Calculated properties

Mg4Co7P6 (Im-3m) by r2SCAN (remark: metallic, and in good metals electrons carry most of the heat) -> B/G ratio 1.42, longitudinal elastic wave velocity (vl) 7.49 km s⁻¹, shear sound velocity 4.52 km s⁻¹, average acoustic velocity 4.99 km s⁻¹, characteristic Debye temperature Θ 649 K, minimum lattice thermal conductivity 1.8 W/(m·K)
amorphous (TiO₂)₀.₈₉₅(Sc₂O₃)₀.₀₅₃(ZrO₂)₀.₀₅₃ by r2SCAN+rVV10 (remark: a learned potential made the glass) -> ρ 4.02 g/cm^3
Cd₂HgSe₂S (P3m1) by HSE06 -> volume 28 A^3/atom
La₂(C₃H₂O₆)₃·6H₂O (R32) by r2SCAN+rVV10 -> slope of Eg versus pressure -42.5 meV/GPa, calculated volume deformation potential of the band gap aV 1.57 eV, calculated derivative of the smallest direct gap with respect to ln V 1.78 eV, bulk modulus under hydrostatic loading 37.0 GPa
GaPtBa₂O₆ (R3̄m) by r2SCAN -> mean atoms-in-molecules (AIM) basin volume for Ba 21.9 Å^3, mean atoms-in-molecules (AIM) basin volume for Pt 11.5 Å^3, mean atoms-in-molecules (AIM) basin volume for Ga 6.9 Å^3, mean atoms-in-molecules (AIM) basin volume for O 12.3 Å^3
Ni₃ZrB (Pm3̄m) by GAM -> electronic DOS in a window of about ±0.2 eV centered on the Fermi energy 0.937 states/eV per atom, Hill-averaged shear modulus GH 65.19 GPa, Hill-averaged Young's modulus 175.4 GPa, C11 382.4 GPa, C12 92.15 GPa, C44 35.58 GPa
Sr3Co(CN)3 (P63/m), interstitial H by r2SCAN with HSE06 band edges (remark: further charges may be stable) -> charge-state transition level (1-/1+) referenced to the VBM 1.11 eV, charge-state transition level (1-/1+) under the CBM 0.58 eV
D019 Fe3Ga (P63/mmc), +1.6% uniaxial strain along [0001], other dimensions held by r2SCAN+SOC -> electronic DOS in a window of about ±0.2 eV centered on the Fermi energy 0.542 states/eV per atom, maximum spin magnetic moment on a single atom 2.520 μ_B, largest absolute orbital contribution to an atom's magnetic moment 0.045 μ_B; vs experiment: unstrained Fe3Ga (Fm-3m): ordered moment 1.7 μB (for Fe)
Mn₃S₄ (P1̄) by HSE06 -> calculated minimum direct band gap 0.73 eV
PmPrO₂S (P3m1) by HSE06 (remark: 4f levels left out) -> calculated band gap Eg 3.9 eV
BiTeI (P2₁/m) by r2SCAN+rVV10 -> closest Bi–Te contact distance 3.03 Å, closest Bi–I contact distance 3.28 Å
Cu₂CaO₄ (I4₁/a) by r2SCAN shifted to the HSE06 gap -> calculated optical absorption onset relative to Eg 0.20 eV, lowest photon energy with direct absorption coefficient α_dir ≥ 10 μm⁻¹ 2.75 eV, 589 nm absorption coefficient due to k-conserving transitions 0.00 per μm, ideal solar cell efficiency η (thickness L = 0.5 μm, direct absorption) 12.5 %
Be₁₃Pr (Fm3̄c) by r2SCAN -> Fermi-level DOS projected onto Pr 5d orbitals (per eV per Pr atom) 0.62
Al₃AuBa (Cmcm) by r2SCAN -> average Bader charge of Ba 1.19 e, average Bader charge of Au -2.36 e, average Bader charge of Al 0.39 e
(010)-oriented Al₂InN₃ surface (Cc), 9.7 Å film by SG4 (remark: doubtful: it includes the strain energy of another functional's geometry) -> surface energy σ 2.0 J/m²
alpha-InCuSe₂ by r2SCAN+D3 -> P-wave velocity 4.06 km s⁻¹, transverse sound velocity 2.01 km s⁻¹, characteristic Debye temperature Θ 229 K; vs experiment: longitudinal speed of sound 3.77 km/s (diamond-like, literature experiment), transverse speed of sound 2.1 km/s (diamond-like, literature experiment), Debye temperature 222 K (chalcopyrite, calorimetric, 0 K value, low-temperature specific heat)
GaIn₅Ag (C2/c) by r2SCAN -> average Bader charge of Ag -0.47 e, average Bader charge of In 0.14 e, average Bader charge of Ga -0.22 e
AgSbH₂F₈ (P1̄) by r2SCAN+rVV10 -> volume 13 A^3/atom
VCr₃Mg₂S₈ (R3̄m) by r2SCAN -> highest phonon frequency ω_max 412 cm⁻¹, maximum ωLO(Γ) 403 cm⁻¹, ⟨ωph⟩ 251 cm⁻¹, ΘD from the first moment of the phonon DOS 482 K, maximum phonon gap width Δω_max 13 cm⁻¹, zero-point energy 46.7 meV per atom
LaP₃O₉·3H₂O (P6̄) by r2SCAN -> average Bader charge of La 2.42 e, average Bader charge of H 0.62 e, average Bader charge of P 3.88 e, average Bader charge of O -1.48 e
Sr3Ga2O5Cl2 (P212121) by r2SCAN -> closest Ga–O contact distance 1.81 Å, closest Sr–O contact distance 2.42 Å, closest Sr–Cl contact distance 3.00 Å
CaYB2O6 (R-3) by OFR2 (remark: doubtful: the average over energy may be far from the value at the Fermi level itself, and can even change the other way) -> electronic DOS in a window of about ±0.2 eV centered on the Fermi energy 0.715 states/eV per atom
film of As(0001) on trigonal SiO₂(011̄1) by r2SCAN+rVV10 with HSE06 band edges (remark: this method failed a lab check: a barrier's change between two metals on one substrate) -> Schottky barrier Φn 3.19 eV, Schottky barrier Φp 4.68 eV
Sc2RhAg (Fm-3m) by r2SCAN -> Drude plasma frequency 5.39 eV, rms electron group velocity at EF 5.64 ×10⁵ m/s, ρλ 9.79 ×10⁻¹⁶ Ω m²